Crystal	Symmetry	Case	Method	Remark	Result	expt.
LiPuBr3	P21/m	-	r²SCAN+rVV10	-	N$_{v}$ at 300 K 1e+20 per cm³; energy offset ΔE to the next same-spin valence band 0.02 eV	-
monoclinic Pb$_{6}$As$_{2}$PI$_{3}$	C2/m, no. 12	-	r²SCAN+rVV10	-	formation energy per atom -0.36 eV atom⁻¹	-
tetragonal ThLaSb$_{2}$Te$_{2}$	P4/nmm, no. 129	(001) slab	r²SCAN+rVV10	-	γ$_{surf}$ 0.47 J/m^2	-
amorphous Al2SiO5	-	interstitial H	HSE	this method failed its lab check; a learned potential made the glass; HSE06 spreads holes too much in silica	standard deviation over sites of the +1/0 transition level above the valence band edge 0.54 eV; standard deviation over sites of the 0/-1 transition level above the valence band edge 0.43 eV; standard deviation over sites of the +1/-1 transition level above the valence band edge 0.30 eV	-
orthorhombic Pd$_{3}$GeBi$_{2}$	Cmc2$_{1}$, no. 36	-	r²SCAN	-	Pd-4d N(E$_{F}$) per eV per Pd atom 0.19; Ge-4s N(E$_{F}$) per eV per Ge atom 0.083; Ge-4p N(E$_{F}$) per eV per Ge atom 0.25; Bi-6s N(E$_{F}$) per eV per Bi atom 0.037; Bi-6p N(E$_{F}$) per eV per Bi atom 0.38	-
cubic Ni$_{2}$TiO$_{4}$ (nickel titanium oxide)	Fd-3m, no. 227	-	r²SCAN+U	-	electron effective mass m* 2.50 m0	-
orthorhombic Ce-Zn-Pb compound Ce$_{2}$Zn$_{5}$Pb	Cmcm, no. 63	-	r²SCAN	-	CIE L* 76; CIE 1976 a* coordinate 3; CIE 1976 b* coordinate 0.00; C* value in CIELAB color space 3	-
cubic Lu$_{2}$Ta$_{2}$O$_{7}$ (lutetium tantalum oxide)	Fd-3m, no. 227	-	r²SCAN	-	electric field gradient (EFG) V$_{zz}$ at lutetium nuclei -23.1 ×10²¹ V/m²; EFG asymmetry (Lu) 0.00; magnitude of the Lu quadrupole coupling constant 1946 MHz; frequency of the uppermost Lu NQR line 417 MHz; electric field gradient (EFG) V$_{zz}$ at tantalum nuclei 25.3 ×10²¹ V/m²; EFG asymmetry (Ta) 0.00	-
trigonal ScAgP$_{2}$Se$_{6}$	P-31c, no. 163	substitutional As impurity at the Se site (AsSe), growth conditions giving the lowest defect formation energy	r²SCAN+rVV10 with HSE06 band edges	further charges may be stable	energy of formation for net charge 0 with the electron chemical potential at the VBM 1.26 eV; energy of formation for net charge -1 with the electron chemical potential at the VBM 2.11 eV	-
film of YIr$_{2}$(111) on Ti$_{5}$Al$_{2}$C$_{3}$(0001)	-	-	r²SCAN+rVV10	-	interfacial work of separation 4.11 J/m^2; minimum interfacial distance 2.60 Å; contact potential -1.30 eV	-
hexagonal V$_{3}$C$_{2}$P	P6$_{3}$/mmc, no. 194	-	r²SCAN	-	worst-axis ρ$_{0λ}$ 9.36 ×10⁻¹⁶ Ω m²	-
SbB3N4	Cm	-	GGA-PBEsol	-	electronic DOS in a window of about ±0.2 eV centered on the Fermi energy 0.158 states/eV per atom	-
monoclinic MgPdCm$_{2}$O$_{6}$	P2$_{1}$/c, no. 14	-	r²SCAN	-	electron effective mass m* 2.90 m0	-
Nb6C5 on β-Ga2O3(-201)	-	-	r²SCAN	-	interface energy per unit area 0.12 J/m^2	-
Sr2RhSbO6	P21/c	-	r²SCAN	-	shortest Sb–O distance 1.99 Å; shortest Rh–O distance 2.06 Å; shortest Sr–O distance 2.47 Å	-
monoclinic FeSi$_{2}$ (iron silicide)	C2/m, no. 12	-	r²SCAN	-	net magnetization 0.031 T; spin polarization ratio at the Fermi level 51 %	-
orthorhombic HfZrZnN (hafnium zirconium zinc nitride)	Cmcm, no. 63	-	r²SCAN	-	shortest Hf–N distance 2.21 Å; shortest Zr–N distance 2.23 Å; closest Zn–Zn contact distance 2.58 Å	-
orthorhombic Ta-W compound Ta$_{7}$W$_{5}$	Cmmm, no. 65	neutral Ta on the W site (TaW) (next to 8 Ta), cell size N$_{atoms}$ = 24	r²SCAN	-	electronic DOS in a window of about ±0.4 eV centered on the Fermi energy 0.841 states/eV per atom	-
film of LaPt$_{2}$(111) on Pd$_{3}$Sn(111)	-	-	r²SCAN+rVV10	-	interfacial work of separation 3.00 J/m^2; minimum interfacial distance 2.58 Å; contact potential -1.25 eV	-
monoclinic YTaO$_{4}$ (yttrium tantalum oxide)	P2$_{1}$/c, no. 14	-	HSE	-	computed minimum vertical gap between the valence and conduction bands 4.30 eV; computed band gap including spin-orbit coupling 4.29 eV; computed minimum direct band gap with spin-orbit coupling 4.29 eV	YTaO4 (C2/c): optical gap 5.0 eV (single crystal, absorption edge from Tauc plots of polarized transmittance); YTaO4 (phase not stated): optical gap 5.0 eV (luminescence excitation spectrum)
La2Cd2Ge	Cmcm	-	MACE-MPA-0 (machine-learned potential)	-	volume 28.5 Å³/atom	-
orthorhombic Ca-Rh-Pt-Zn compound Ca$_{2}$RhPtZn	Imm2, no. 44	-	r²SCAN	-	plasma frequency 4.46 eV; root mean square (RMS) electron velocity on the Fermi surface 6.70 ×10⁵ m/s; ρλ 17.3 ×10⁻¹⁶ Ω m²; ω$_{p}$,min 3.62 eV; highest plasma frequency ω$_{p}$ in any direction 4.95 eV; ρλ product along the best axis 14.7 ×10⁻¹⁶ Ω m²	-
ScHf4N5	I4/m	-	r²SCAN	-	N(E$_{F}$) including spin-orbit coupling 0.28 per eV per atom; atomization energy per atom with SOC 7.18 eV atom⁻¹	-
monoclinic LaFeN$_{3}$ (lanthanum iron nitride)	C2/m, no. 12	-	r²SCAN	-	energy offset ΔE to the next same-spin valence band 0.05 eV	-